* Tb$_2$Au$_2$In (P4/mbm): DFT (r2SCAN) density 11.72 g/cm³, energy above competing phases -11 meV/atom, states at Fermi level 0.65 per eV per atom
* MnSe (P6$_3$mc): DFT (r2SCAN) density 4.45 g/cm³, energy above competing phases -202 meV/atom, cohesive energy 3.82 eV/atom; vs measured: MnSe (Fm-3m): cohesive energy = 680 kJ/mol (heats of formation); MnSe (cubic, Fm-3m): density = 5.45 g/cm³ (298 K)
* ZnRuO$_4$ (P2/c): r2SCAN+U density 6.00 g/cm³, energy above competing phases 97 meV/atom
* Ir2Co5Ni3 (P3m1): DFT (r2SCAN) density 12.12 g/cm³, mean distance to the nearest neighbour 2.481 Å, lattice constant a 2.580 Å, lattice constant c 20.32 Å, mean distance from the Ir site to its 12 nearest neighbours 2.596 Å
* a-SnO$_2$-Ga$_2$O$_3$-ZnO (19.8 mol% ZnO and 16.3 mol% Ga$_2$O$_3$, balance SnO$_2$): r2SCAN+rVV10 (remark: a learned potential made the glass) density 6.241 g/cm³, Young's modulus 122.696 GPa, mean coordination of the cations 5.359, mean bond length 2.020 Å, formation energy -1.800 eV/atom
* Li$_3$TaNb$_2$Co$_3$Al$_3$ (P1): DFT (r2SCAN) density 6.640 g/cm³, mean distance to the nearest neighbour 2.496 Å, lattice constant a 7.295 Å, lattice constant b 7.338 Å, lattice constant c 7.367 Å
* ZrMoN2 (P63/mmc): DFT (r2SCAN) density 8.13 g/cm³, energy above competing phases 263 meV/atom, cohesive energy 6.24 eV/atom, states at Fermi level 0.23 per eV per atom
* CdInSbTe (Pmn2$_1$): DFT (r2SCAN) density 5.61 g/cm³, energy above competing phases 16 meV/atom, cohesive energy 2.46 eV/atom
* alpha-CdO$_4$S: hybrid DFT (HSE06) density 4.572 g/cm³, mean distance to the nearest neighbour 1.602 Å, lattice constant a 6.518 Å, lattice constant b 4.807 Å, lattice constant c 4.833 Å, mean distance from the Cd site to its 6 nearest neighbours 2.348 Å; vs measured: density = 4.69 g/cm³ (293 K), a = 6.558, b = 4.698, c = 4.719 Å (diffraction, on the paper's own axes)
* CrHfNSe$_2$ (C2/m): r2SCAN+rVV10 density 7.70 g/cm³, energy above competing phases 49 meV/atom, cohesive energy 5.47 eV/atom
* benitoite-type BaSi$_4$O$_9$: DFT (r2SCAN) density 3.80 g/cm³, energy above competing phases 10 meV/atom, cohesive energy 6.38 eV/atom
* Ba$_3$LaIn$_4$ (P4/mmm): DFT (PBEsol) density 6.06 g/cm³, energy above competing phases 54 meV/atom, states at Fermi level 0.71 per eV per atom
* B$_{27}$Co$_{26}$Fe$_{37}$W$_{10}$ amorphous alloy: DFT (r2SCAN) (remark: a learned potential made the glass) density 9.308 g/cm³, mean coordination 12.0, mean bond length 2.440 Å, formation energy 0.0347 eV/atom
* TaNi$_{13}$Pd$_2$Al$_4$ (C2/m): DFT (r2SCAN) density 9.01 g/cm³, energy above competing phases 33 meV/atom, cohesive energy 4.98 eV/atom, states at Fermi level 0.70 per eV per atom
* LuSbO4 (P21/c): DFT (r2SCAN) density 7.875 g/cm³, mean distance to the nearest neighbour 2.004 Å, lattice constant a 5.814 Å, lattice constant b 4.859 Å, lattice constant c 5.726 Å, β of the conventional cell 109.9 °
* IrAl2Si2 (C2/m): DFT (r2SCAN) density 6.49 g/cm³, cohesive energy 5.13 eV/atom, states at Fermi level 0.14 per eV per atom